BaTaP$_{2}$ in No. 166 by r²SCAN+SOC → N(E) within ~0.2 eV of E$_{F}$ 0.551 states/eV per atom, avg. Fermi velocity v$_{F}$ 4.302 10⁵ m/s
full-Heusler Co$_{2}$FeSi, uniaxial [111] strain of +1.5% by MGGAC → N(E) within ~0.2 eV of E$_{F}$ 0.164 states/eV per atom, avg. Fermi velocity v$_{F}$ 9.474 10⁵ m/s, degree of spin polarisation around E$_{F}$ 71.33 %, maximum site-projected spin moment 3.133 Bohr magnetons; vs experiment: unstrained Co2FeSi (L2_1 full Heusler, Fm-3m): ordered moment 2.6 μB (for Fe, 300 K, XMCD at L2)
Mn$_{2}$Co$_{3}$Ge (10$\bar{1}$0) surface in No. 164, 10.4 Å thick film by DFT (PBEsol) → N(E) within ~0.2 eV of E$_{F}$ 0.768 states/eV per atom, degree of spin polarisation around E$_{F}$ 42.00 %, maximum site-projected spin moment 3.558 Bohr magnetons
LaAu$_{2}$ZnSi in No. 119 by PBEsol+D3 → N(E) within ~0.2 eV of E$_{F}$ 0.407 states/eV per atom
NbSn in No. 198 by r²SCAN+rVV10 → N(E) within ~0.2 eV of E$_{F}$ 0.427 states/eV per atom
CaRu$_{2}$S$_{5}$O in No. 8, uniaxial [100] strain of -1% by DFT (PBEsol) → N(E) within ~0.2 eV of E$_{F}$ 0.374 states/eV per atom, energy relative to the unstrained structure 0.523 meV atom⁻¹, axial stress under uniaxial loading (tensile positive) -0.947 GPa
V6CSb in R-3 by DFT (r2SCAN) → N(E) within ~0.2 eV of E$_{F}$ 0.890 states/eV per atom
LaY2Ga in P4/mmm by DFT-LDA → N(E) within ~0.2 eV of E$_{F}$ 0.948 states/eV per atom, avg. Fermi velocity v$_{F}$ 3.156 10⁵ m/s
YP in Cmcm by DFT (PBEsol) → N(E) within ~0.2 eV of E$_{F}$ 0.113 states/eV per atom
Pt$_{3}$Hg$_{2}$ in No. 164 by LAK → N(E) within ~0.2 eV of E$_{F}$ 0.596 states/eV per atom
OsAl$_{2}$B$_{2}$ in No. 127, fixed FeAl$_{2}$B$_{2}$ cell by MGGAC → N(E) within ~0.2 eV of E$_{F}$ 0.187 states/eV per atom
TiAg$_{4}$ in No. 87 by DFT (PBEsol) (remark: doubtful: the average over energy may be far from the value at the Fermi level itself, and can even change the other way) → N(E) within ~0.2 eV of E$_{F}$ 0.694 states/eV per atom
Pb$_{2}$TeSe$_{6}$ in No. 162 by PBEsol+SOC → N(E) within ~0.2 eV of E$_{F}$ 0.576 states/eV per atom
CaTiPt$_{2}$Al in No. 119 by r²SCAN+SOC → N(E) within ~0.2 eV of E$_{F}$ 0.769 states/eV per atom
MgY5Sc4 in P4/mmm, (110) surface, 9.7 Å film by HSEsol → N(E) within ~0.2 eV of E$_{F}$ 1.535 states/eV per atom
BaSrZn$_{4}$ in No. 191, fixed BaSrAu$_{4}$ cell by hybrid DFT (HSE06) → N(E) within ~0.2 eV of E$_{F}$ 0.778 states/eV per atom